## C8H12N8O5 (P-1, 66 atoms per cell, 200 K, diffraction)
Experimental results
cell volume: 589.7 Å³

## Li3GaN2 (Ia-3, Z = 16, diffraction)
Experimental results
cell volume: 883.1 Å³

## NbSeF9 (R3, hexagonal axes, 132 atoms per cell, diffraction)
Experimental results
cell volume: 2171 Å³

## K2Te3 (Pnma, 20 atoms per cell, diffraction)
Experimental results
cell volume: 766.4 Å³

## C8H5 (P21/c, Z = 4, 100 K, diffraction)
Experimental results
cell volume: 553.1 Å³

## CaMg(CO3)2 (dolomite, R-3, hexagonal axes, Z = 3, 299 K, X-ray diffraction)
Experimental results
cell volume: 320.5 Å³

## YBa2Cu3O6 (tetragonal, P4/mmm, 12 atoms per cell)
Experimental results
cell volume: 177 Å³

## Sc2InNi2 (P4/mbm, 10 atoms per cell, X-ray powder diffraction)
Experimental results
cell volume: 171.2 Å³

## RbBF4 (Pnma, 24 atoms per cell, diffraction)
Experimental results
cell volume: 374.5 Å³

## RhSi (P213, Z = 4, single crystal, single-crystal X-ray diffraction)
Experimental results
cell volume: 102.9 Å³

## Cs2MnS2 (Ibam, 20 atoms per cell, diffraction)
Experimental results
cell volume: 670.8 Å³

## AgH8C3Br2N (P21/c, Z = 4, 293 K, diffraction)
Experimental results
cell volume: 730.2 Å³